Computed values

We ran DFT (r2SCAN) on Y$_{2}$Ni$_{4}$AuGe$_{3}$ (yttrium nickel gold germanide) [P-4m2, #115] and found that its bandgap calculated with spin–orbit coupling (SOC) is 0.00 eV.

We ran DFT (LDA) on CoNi2Zn [P4/mmm] and found that its lowest optical-branch frequency at the BZ center (negative for an imaginary mode) is 177.2 cm^-1.

When strontium indium oxide (SrIn$_{2}$O$_{4}$) [Fd-3m, #227] is calculated with DFT-PBEsol, the ΔH$_{f}$ is -2.00 eV per atom.

When Sc3Co2Cu [P4/mmm] is calculated with DFT (r2SCAN), the average Bader volume of Sc is 11.1 Å^3, the average Bader volume of Co is 21.0 Å^3 and the average Bader volume of Cu is 21.4 Å^3.

When aluminium monoxycarbide (Al$_{2}$CO) [R-3m, #166] is calculated with Boltzmann equation in r2SCAN, the Wigner coherence term as a fraction of the total lattice thermal conductivity at 300 K (r2SCAN, Boltzmann transport) is 2.80 %, the lattice thermal conductivity anisotropy ratio κ$_{max}$/κ$_{min}$ at 300 K (BTE, r2SCAN) is 1.24, the lowest principal lattice thermal conductivity at 300 K from the phonon Boltzmann equation with r2SCAN force constants is 14.71 W m-1 K-1, the ⟨Γ/ω⟩ (phonon BTE, r2SCAN, 300 K) is 1.44 % and the Tr(κ$_{L}$)/3 (r2SCAN, T = 300 K) is 15.89 W m-1 K-1.

We ran r2SCAN + SOC on Mn$_{2}$Pt$_{6}$B (manganese platinum boride) [Fm-3m, #225] and found that its Mn orbital moment for magnetization along the a axis is 0.011 μ_B and its Pt orbital moment for magnetization along the a axis is 0.011 μ_B.

We ran DFT (r2SCAN) on a (11-20) slab of Na$_{2}$TaVSe$_{4}$ (sodium tantalum vanadium selenide) [P-6m2, #187] (film thickness 8.6 Å) and found that its average nearest-neighbor distance is 2.595 Å, its distance between the top and bottom atomic planes of the slab is 7.865 Å and its minimum nearest-neighbour distance is 2.410 Å.

When Li$_{2}$Sn$_{2}$Se$_{3}$ (lithium tin selenide) [R-3m, #166] is calculated with r2SCAN+rVV10, the crystallographic density D$_{x}$ is 4.95 g/cm3, the E$_{hull}$ (compound itself excluded from the hull) is 65 meV/atom and the cohesive energy of the solid is 3.43 eV per atom.

When RbScO$_{2}$ (rubidium scandium oxide) [P6$_{3}$/mmc, #194] (uniaxial strain ∥ [1-100]: +1%) is calculated with MS0, the average volume per atom is 15.0 Å3/atom. Experimentally, unstrained RbScO2 (P63/mmc) has a volume of 14.63 Å³/atom (diffraction).

When intermetallic BaPdSn$_{4}$ [Cmcm, #63] is calculated with DFT (r2SCAN), the volume-normalised absorption cross-section of a small spherical particle in water over 400–700 nm is 16 μm²/μm³ and the volume-normalised absorption cross-section of a small spherical particle in water over 700–1350 nm is 3.6 μm²/μm³.

We ran DFT (r2SCAN) on elemental silicon (Si) (calculated at 600 K) and found that its frequency at 50% cumulative lattice thermal conductivity is 107 cm^-1 and its frequency at 90% cumulative lattice thermal conductivity is 246 cm^-1.

When BaSr$_{2}$CaSb$_{2}$O [I4mm, #107] is calculated with r2SCAN+rVV10 and r2SCAN (remark: signs depend on the cell's orientation), the d15 coefficient is 16.1 pC/N, the d31 coefficient is 6.8 pC/N and the d33 coefficient is -26.8 pC/N.

We ran DFT (r2SCAN) on intermetallic La$_{4}$CuGa$_{3}$ [P4/mmm, #123] and found that its elastic stiffness constant C$_{11}$ is 81.6 GPa, its elastic stiffness constant C$_{12}$ is 35.1 GPa, its elastic stiffness constant C$_{13}$ is 46.1 GPa, its elastic stiffness constant C$_{33}$ is 80.0 GPa, its elastic stiffness constant C$_{44}$ is 30.7 GPa and its elastic stiffness constant C$_{66}$ is 40.3 GPa.

When the boron interstitial ($\mathrm{B_{i}}$) in glassy NbO (atomic ratio Nb:O = 28.6:71.4) (mean value for the sites sampled) is calculated with hybrid DFT (HSE06) (remark: this method missed its lab check; a learned potential made the glass; only 3 of 6 sites gave a value), the ε$_{vert}$(+2→+3) − E$_{VBM}$ is 2.37 eV and the unrelaxed charge transition level, energy below E$_{CBM}$, +2 → +3 in the +2 geometry is 1.92 eV.

When intermetallic VNiAl [Cmcm, #63] is calculated with DFT (r2SCAN), the G is 76.3 GPa, the modulus of elasticity is 197 GPa, the Poisson's ratio σ is 0.29, the crystallographic density D$_{x}$ is 6.07 g/cm3, the incompressibility K is 156 GPa and the A$_{U}$ is 2.4.

When SrFe$_{3}$Cr$_{9}$O$_{19}$ (strontium iron chromium oxide) [P6$_{3}$/mmc, #194] is calculated with r2SCAN+U, the energy above the convex hull is 0.0 meV/atom and the crystallographic density D$_{x}$ is 5.10 g/cm3.